Simulation summary

Task: estimate the PBEsol with the coupling to phonons result for tetragonal Co2AlSi3 (P-4m2, no. 115).
Answer: electronic specific heat coefficient γ 10.61 mJ/(mol K²)

Task: estimate the r²SCAN+U result for tetragonal Tl3FeCl5 (I4/mcm, no. 140).
Answer: volumetric mass density 5.45 g cm⁻³ and ΔE vs. competing phases 11 meV/atom

Q: What does GGA-PBE give for tetragonal Cs2PbSnCl6 (P4/mmm, no. 123) ([110]–[001] shear strain: +0.75%)?
A: The theoretical lowest direct band-gap energy E_dir is 1.450 eV.

Task: estimate the r²SCAN, of the electrons alone, at long wavelengths result for monazite-type LaAsO4 (P21/c, no. 14).
Answer: n 1.893 and Δn 0.056

Task: estimate the r²SCAN result for B2 AuCd (Pm-3m, no. 221).
Answer: formation energy -0.21 eV/atom
As measured, AuCd (Pm-3m) has a formation enthalpy of -37.8 kJ/mol.

Task: estimate the r²SCAN result for orthorhombic FeCoP (Pnma, no. 62).
Answer: largest atom-resolved magnetic moment 2.16 Bohr magnetons, magnetization 0.78 T, magnitude of the spin polarisation P at the Fermi energy 42 % and E(lowest non-FM order) − E(FM) 33 meV per magnetic atom

Q: What does GGA-PBE give for orthorhombic VWN2 (Imm2, no. 44)?
A: The volume per atom is 9.5 A^3/atom.

Q: What does r²SCAN+rVV10 give for orthorhombic Cs5AuSe3 (Cccm, no. 66)?
A: The net magnetization is 0.00 μ_B/atom.

Task: estimate the r²SCAN+U result for tetragonal Mn3O4 (I-42m, no. 121).
Answer: formation energy -1.78 eV/atom
As measured, Mn3O4 (spinel) has a formation enthalpy of -2.053 eV/atom (298 K).

Q: What does r²SCAN+U give for tetragonal Tl2VF5 (P4/mmm, no. 123)?
A: The net magnetization is 0.00 μ_B/atom.

Q: What does r²SCAN give for rhombohedral RbNaAu5 (R-3m, no. 166)?
A: The volumetric mass density is 9.63 g cm⁻³, the ΔE vs. competing phases is 100 meV/atom, the cohesive energy is 2.93 eV/atom and the N(E_F) is 0.18 per eV per atom.

Q: What does PBEsol+DMFT at 600 K, paramagnetic give for tetragonal Ba2MoO4 (I4/mmm, no. 139)?
A: The DMFT mass renormalization is 2.4, the DMFT Sommerfeld coefficient per mole of formula units is 18.2 mJ/(mol K²), the largest instantaneous local magnetic moment along one axis from DMFT is 1.95 Bohr magnetons, the largest PM-state long-lived site magnetic moment along one axis calculated with DMFT is 1.1 Bohr magnetons and the DMFT gap in the paramagnetic phase is 0.0 eV.